DFT results

ZrTi₃Pd₄In₂Sb₂ (No. 5) by r²SCAN0 → computed smallest direct gap 1.423 eV
In₂GaN₃ (No. 164), uniaxial ε_[0001] = +1.5%, ε_⊥ = 0 by AM05 → computed smallest direct gap 0.438 eV
Na₂ZnSiS₄ (No. 7) by HSE → computed smallest direct gap 4.552 eV
monoclinic Cu₂SiS₃, biaxial ε_∥ = +3%, (001) plane by r²SCAN+D3(BJ) → computed smallest direct gap 1.509 eV; vs measured: unstrained Cu2SiS3 (Cc): band gap = 2.56 eV (powder)
KMgBiCl₆ (No. 149), under 3 GPa by HSE → computed smallest direct gap 5.033 eV, median photon energy hν for optical transitions 10.22 eV
CsSnF₂Br (No. 8), uniaxial ε_[010] = +1.5%, ε_⊥ = 0 by DD-PBE0 → computed smallest direct gap 5.170 eV
Ge3As4 (P-43m), on the lattice of Sn3As4 by HSE → computed smallest direct gap 0.361 eV
InAl₄PAs₄ (No. 160), +0.75% [0001] uniaxial strain by mBJ → computed smallest direct gap 1.770 eV
Bi₂Sb₂STe₅ (No. 10), biaxial ε_∥ = +0.5%, (001) plane by HSE06+D3 → computed smallest direct gap 0.441 eV, total energy per atom referenced to zero strain 0.347 meV atom⁻¹, ⟨σ_∥⟩ (tension positive) 0.361 GPa
CsAgO₂ (No. 47) by HSE12 → computed smallest direct gap 3.119 eV
NaAg₃HfSe₄ (No. 215) by HISS → computed smallest direct gap 3.008 eV
SrSc₂HfO₆ (No. 148) by QSGW → computed smallest direct gap 7.720 eV
AgAuS (No. 11), biaxial ε_∥ = +1%, (100) plane by r²SCANh → computed smallest direct gap 0.861 eV
half-Heusler HfPtGe by GGA-PBEsol → computed smallest direct gap 1.355 eV
ZnTe (No. 186), under 4 GPa by GLLB-SC → computed smallest direct gap 2.319 eV; vs measured: ZnTe (zinc blende, F-43m) at ambient pressure: band gap = 2.25 eV
Mg₂Si (No. 225), under 1.5 GPa by GGA-PBEsol (remark: doubtful: the gap is so narrow that the bands may be crossed or inverted) → computed smallest direct gap 2.036 eV; vs measured: Mg2Si (Fm-3m) at ambient pressure: smallest direct gap = 2.17 eV (roughly, at 77 K, by reflectivity)